Crystal; Space group; System; measured; Theory; Remark; Result
PdTl2; I4/mcm; -; -; DFT-r2SCAN; -; ρλ figure of merit along the worst transport axis 18.6 ×10⁻¹⁶ Ω m²
Sr3NiO4; R-3c; -; -; PBEsol+DMFT; -; "largest long-lived d-shell local moment in the paramagnetic state 1.871 μB; largest equal-time local magnetic moment of any d shell 1.914 μB"
Rb3GdBr6; C2; -; -; r2SCAN+rVV10; -; "electron DOS effective mass 25 m_e; effective density of states in the conduction band at 300 K 3.1e+21 per cm³; energy distance to the next-lowest conduction band with the same spin orientation 0.05 eV; energy separation to the opposite-spin conduction band minimum 1.10 eV; effective mass of holes 9.0 m_e; density-of-states mass md* for holes 10 m_e"
C20H26CdN4O12S2; P-1; -; -; DFT-HSE06; -; theoretical band-gap energy 3.73 eV
Mg2CuAs2O8; P-1; (001) surface plane, 18.6 Å thin film; -; DFT-HSE06; -; surface formation energy 0.43 J m-2
NiGa2O4; Imma; -; -; r2SCAN+U; -; "Ni-projected ⟨ωph⟩ 251 cm^-1; Ga-projected ⟨ωph⟩ 243 cm^-1; O-projected ⟨ωph⟩ 484 cm^-1"
Fe3O4(100)/ThOS(001) interface; -; -; -; r2SCAN+rVV10; -; "closest atomic contact across the interface 2.28 angstrom; interface dipole potential -1.34 eV"
Sc2RuGe2; P4/mbm; -; -; DFT-r2SCAN; -; density of states at the Fermi level 0.42 per eV per atom
Mg2CoTa2O8; C2/c; -; -; r2SCAN+U; -; "Mg-projected ⟨ωph⟩ 334 cm^-1; Co-projected ⟨ωph⟩ 198 cm^-1; Ta-projected ⟨ωph⟩ 182 cm^-1; O-projected ⟨ωph⟩ 465 cm^-1"
Mg2B24C; P-4n2; -; -; DFT-r2SCAN; -; "basal-plane hole effective mass 2.2 m_e; c-axis hole effective mass 0.40 m_e"
Ti2ZrMoC4; Pmmm; -; -; PET-OMat-S (machine-learned potential); -; bulk modulus K 261 GPa
BeZnSn2As4; I-4; -; -; DFT-r2SCAN; -; "nearest-neighbour bond length d(Be–As) 2.28 angstrom; nearest-neighbour bond length d(Zn–As) 2.45 angstrom; nearest-neighbour bond length d(Sn–As) 2.61 angstrom"
TbCrO4; I41/a; -; ordered moment 8.97 μB (for Tb, 2 K, neutron powder diffraction); r2SCAN+U; "4f moments left out; the magnetic order is undecided"; "largest local moment 0.80 μB; saturation magnetic polarisation Js 0.00 T; magnetic energy difference ΔE = E_other − EFM (lowest-energy other order) 0.0 meV per magnetic atom"
LaZnInS3; Pnma; -; -; DFT-HSE06; -; "theoretical Eg (direct) 1.77 eV; theoretical band-gap energy (incl. SOC) 1.77 eV"
SrAu2Sn3; C2/m; -; -; DFT-r2SCAN; -; "reflectance at 450 nm 57 %; reflectance at 550 nm 57 %; reflectance at 633 nm 59 %; reflectance at 650 nm 60 %"
C13H10N2O4; Pc; -; -; r2SCAN+rVV10; -; formation enthalpy -0.19 eV per atom